Simulation summary

cubic perovskite potassium calcium trifluoride
functional: GGA-PBEsol
G_VRH: 26.85 GPa
modulus of elasticity (Hill average): 68.92 GPa
c11: 120.4 GPa
c12: 19.37 GPa
c44: 17.08 GPa

rock-salt calcium monotelluride (space group Fm3̄m), ε_biax = +2% in the (001) plane
functional: GGA-PBEsol
G_VRH: 23.66 GPa
modulus of elasticity (Hill average): 57.98 GPa
strain energy per atom: 7.424 meV per atom
average of the two in-plane principal stresses (tension taken as positive): 1.829 GPa
Poisson's ratio from the Hill-averaged bulk and shear moduli: 0.225

InAl₂N₃ (space group P3̄m1)
functional: GGA-PBEsol
G_VRH: 154.1 GPa
modulus of elasticity (Hill average): 377.6 GPa
c11: 460.4 GPa
c12: 133.5 GPa
c13: 85.50 GPa

ordered In₀.₅Ga₀.₅N (space group P4̄m2), -1.2% uniaxial deformation along [001]
functional: GGA-PBEsol
G_VRH: 73.04 GPa
modulus of elasticity (Hill average): 190.4 GPa
c11: 283.2 GPa
c12: 66.08 GPa
c13: 135.7 GPa

ordered In₀.₂₅Ga₀.₇₅As (space group P4̄m2)
functional: PET-OMAD-S (machine-learned potential)
G_VRH: 31.79 GPa
modulus of elasticity (Hill average): 81.14 GPa
c11: 109.1 GPa
c12: 25.24 GPa
c13: 46.52 GPa
c33: 89.21 GPa

Bi₂LuO₄Cl (space group P4/mmm)
functional: PET-OMAD-S (machine-learned potential)
G_VRH: 46.28 GPa
modulus of elasticity (Hill average): 114.3 GPa
c11: 174.7 GPa
c12: 72.96 GPa
c13: 21.96 GPa
c33: 103.2 GPa

KF (potassium fluoride) (space group Fm3̄m), under 5 GPa
functional: GGA-PBE
G_VRH: 20.71 GPa
modulus of elasticity (Hill average): 54.89 GPa
c11: 113.2 GPa
c12: 22.03 GPa
c44: 11.43 GPa
experimental value: KF (Fm-3m) at ambient pressure: Young's modulus 41 GPa, C11 65.6 GPa (single crystal, 300 K), C44 12.65 GPa (single crystal, 240 K); KF (cubic, Fm-3m) at ambient pressure: C12 15.2 GPa (single crystal, 295 K); KF (rock salt, Fm-3m) at ambient pressure: shear modulus 16.7 GPa (295 K, Hill average of single-crystal constants, ultrasonic pulse)

Cu3Co2Ni (space group P4/mmm)
functional: SevenNet-l3i5 (machine-learned potential)
G_VRH: 63.95 GPa
modulus of elasticity (Hill average): 171.4 GPa
c11: 295.2 GPa
c12: 95.17 GPa
c13: 156.8 GPa
c33: 203.7 GPa

hexagonal-diamond germanium (space group P6₃/mmc), under 3 GPa
functional: PET-OMAD-S (machine-learned potential)
G_VRH: 42.33 GPa
modulus of elasticity (Hill average): 107.8 GPa
c11: 137.6 GPa
c12: 51.67 GPa
c13: 43.21 GPa
c33: 161.0 GPa
experimental value: Ge (Fd-3m): shear modulus 54.5 GPa (isotropic aggregate from single-crystal elastic constants), Young's modulus 131.6 GPa (isotropic aggregate from single-crystal data)

Pb₃ScSe₄ (space group Pm3̄m)
functional: PET-OMAD-S (machine-learned potential)
G_VRH: 21.83 GPa
modulus of elasticity (Hill average): 58.02 GPa
highest Gamma-point phonon wavenumber of the calculated cell: 124.3 1/cm
Poisson's ratio from the Hill-averaged bulk and shear moduli: 0.329
polycrystalline longitudinal sound velocity: 3.330 km s⁻¹
transverse elastic wave velocity in the polycrystal: 1.682 km s⁻¹

Sr2NCl (space group R-3m)
functional: LDA
G_VRH: 35.37 GPa
modulus of elasticity (Hill average): 88.81 GPa
c11: 112.8 GPa
c12: 35.31 GPa
c13: 36.75 GPa

B₃PN₂ (space group Imm2)
functional: PET-OMAD-S (machine-learned potential)
G_VRH: 214.1 GPa
modulus of elasticity (Hill average): 505.8 GPa
highest Gamma-point phonon wavenumber of the calculated cell: 1006 1/cm
mixing enthalpy with respect to F4̄3m BP and F4̄3m BN: 439.6 meV per atom
Poisson's ratio from the Hill-averaged bulk and shear moduli: 0.181
calculated Vickers hardness (empirical relation): 32.33 GPa

Ga2PN (space group P-4m2)
functional: GGA-PBEsol
G_VRH: 66.37 GPa
modulus of elasticity (Hill average): 167.7 GPa
c11: 218.6 GPa
c12: 51.14 GPa
c13: 87.64 GPa
c33: 174.0 GPa

GaSrSiH (space group P3m1), ε_biax = +2% in the (0001) plane
functional: GGA-PBEsol
G_VRH: 42.81 GPa
modulus of elasticity (Hill average): 99.15 GPa
c11: 135.5 GPa
c12: 25.40 GPa
c13: 21.40 GPa
c33: 59.90 GPa

ordered Mg₀.₅Cd₀.₅Se (space group R3̄m)
functional: PET-OMAD-S (machine-learned potential)
G_VRH: 33.54 GPa
modulus of elasticity (Hill average): 85.99 GPa
c11: 110.2 GPa
c12: 40.58 GPa
c13: 45.83 GPa
c33: 106.4 GPa

Ni₂HfSi₂ (space group I4/mmm)
functional: PET-OMAD-S (machine-learned potential)
G_VRH: 68.78 GPa
modulus of elasticity (Hill average): 182.5 GPa
c11: 242.5 GPa
c12: 125.1 GPa
c13: 148.6 GPa
c33: 254.6 GPa

bcc elemental barium, under 1.5 GPa
functional: PET-OMAD-S (machine-learned potential)
G_VRH: 1.53 GPa
modulus of elasticity (Hill average): 4.43 GPa
c11: 13.63 GPa
c12: 13.21 GPa
c44: 4.16 GPa
Poisson's ratio from the Hill-averaged bulk and shear moduli: 0.445
experimental value: Ba (Im-3m) at ambient pressure: C11 12.6 GPa (single crystal), C12 8 GPa (single crystal), C44 9.5 GPa (single crystal); Ba (bcc (A2), Im-3m) at ambient pressure: Poisson's ratio 0.276; Ba (bcc, Im-3m) at ambient pressure: shear modulus 4.9 GPa, Young's modulus 12.7 GPa

ZnMg₃SiGeO₈ (space group P3m1)
functional: MACE-MPA-0+D3(BJ) (machine-learned potential)
G_VRH: 43.67 GPa
modulus of elasticity (Hill average): 116.2 GPa
highest Gamma-point phonon wavenumber of the calculated cell: 914.5 1/cm
mixing enthalpy with respect to P3̄m1 Mg₃ZnSi₂O₈ and P3̄m1 Mg₃ZnGe₂O₈: -0.445 meV per atom
Poisson's ratio from the Hill-averaged bulk and shear moduli: 0.331
polycrystalline longitudinal sound velocity: 6.566 km s⁻¹

BiInCu₆ (space group Pmm2)
functional: PET-OMat-S (machine-learned potential)
G_VRH: 33.19 GPa
modulus of elasticity (Hill average): 88.64 GPa

GaTlPAs (space group R3m)
functional: PET-OMAD-S (machine-learned potential)
G_VRH: 29.86 GPa
modulus of elasticity (Hill average): 76.50 GPa
c11: 105.0 GPa
c12: 38.53 GPa
c13: 29.97 GPa
c33: 117.1 GPa

alpha-germanium(II) telluride (space group R3m), -2% uniaxial deformation along [11̄00]
functional: GGA-PBEsol
G_VRH: 33.88 GPa
modulus of elasticity (Hill average): 81.28 GPa
strain energy per atom: 2.609 meV per atom
uniaxial stress σ (positive in tension): -1.577 GPa
Poisson's ratio from the Hill-averaged bulk and shear moduli: 0.200
polycrystalline longitudinal sound velocity: 3.758 km s⁻¹
experimental value: unstrained GeTe (R3m): shear modulus 20 GPa (resonant ultrasound spectroscopy at room temperature), Young's modulus 50.9 GPa (resonant ultrasound spectroscopy at room temperature), longitudinal speed of sound 3.3 km/s (polycrystal, resonant ultrasound spectroscopy); unstrained GeTe (rhombohedral, R3m): Poisson's ratio 0.25 (ceramic, 300 K, derived from ultrasonic sound velocities)

ZrTiS6 (space group Pm)
functional: LDA
G_VRH: 27.27 GPa
modulus of elasticity (Hill average): 69.07 GPa
Poisson's ratio from the Hill-averaged bulk and shear moduli: 0.266

hexagonal tripotassium antimonide
functional: GGA-PBEsol
G_VRH: 6.83 GPa
modulus of elasticity (Hill average): 17.44 GPa
c11: 24.84 GPa
c12: 11.48 GPa
c13: 3.91 GPa

HfZr₂CN₂ (space group I4/mmm)
functional: MACE-MPA-0 (machine-learned potential)
G_VRH: 167.2 GPa
modulus of elasticity (Hill average): 414.6 GPa
c11: 492.8 GPa
c12: 190.3 GPa
c13: 127.1 GPa
c33: 516.8 GPa

rock-salt PbSe (space group Fm-3m)
functional: GGA-PBEsol
G_VRH: 29.49 GPa
modulus of elasticity (Hill average): 74.78 GPa
c11: 135.5 GPa
c12: 12.86 GPa
c44: 17.18 GPa
Poisson's ratio from the Hill-averaged bulk and shear moduli: 0.268
experimental value: shear modulus 25.9 GPa (clausthalite), Young's modulus 64.8 GPa, C11 124 GPa (300 K), C12 19.3 GPa (rock salt, 298 K), C44 16 GPa (cubic), Poisson's ratio 0.27 (polycrystal)

cubic SrF2 (space group Fm-3m)
functional: LDA
G_VRH: 37.86 GPa
modulus of elasticity (Hill average): 98.96 GPa
c11: 139.8 GPa
c12: 58.22 GPa
c44: 36.04 GPa
experimental value: shear modulus 34.6 GPa (fluorite, single crystal), Young's modulus 89.91 GPa (single crystal), C11 124 GPa (cubic, single crystal, 298 K), C12 45 GPa (single crystal), C44 30.4 GPa (single crystal)

CdZrO₃ (cadmium zirconate) (space group R3̄)
functional: LDA
G_VRH: 48.55 GPa
modulus of elasticity (Hill average): 132.5 GPa
c11: 291.1 GPa
c12: 176.0 GPa
c13: 108.6 GPa

fluorite-type platinum dialuminide (space group Fm3̄m)
functional: PET-OMAD-S (machine-learned potential)
G_VRH: 45.34 GPa
modulus of elasticity (Hill average): 122.2 GPa
c11: 181.5 GPa
c12: 108.9 GPa
c44: 52.62 GPa
Poisson's ratio from the Hill-averaged bulk and shear moduli: 0.347

AlGa₂N₃ (space group P3m1)
functional: PET-OMAD-S (machine-learned potential)
G_VRH: 104.0 GPa
modulus of elasticity (Hill average): 262.8 GPa
c11: 354.2 GPa
c12: 116.6 GPa
c13: 86.69 GPa
c33: 380.9 GPa

AlBN₂ (space group Cm), ε_biax = +0.5% in the (001) plane
functional: rev-vdW-DF2
G_VRH: 95.78 GPa
modulus of elasticity (Hill average): 249.1 GPa
strain energy per atom: 0.689 meV per atom
average of the two in-plane principal stresses (tension taken as positive): 2.539 GPa
Poisson's ratio from the Hill-averaged bulk and shear moduli: 0.300

ordered Hg₀.₅Zn₀.₅S (space group R3m)
functional: GGA-PBE
G_VRH: 21.60 GPa
modulus of elasticity (Hill average): 57.68 GPa
c11: 87.45 GPa
c12: 40.28 GPa
c13: 40.31 GPa

Ru₂NbTi (space group P4/mmm)
functional: PET-OMat-S (machine-learned potential)
G_VRH: 81.20 GPa
modulus of elasticity (Hill average): 216.6 GPa
c11: 342.3 GPa
c12: 135.2 GPa
c13: 173.7 GPa
c33: 302.6 GPa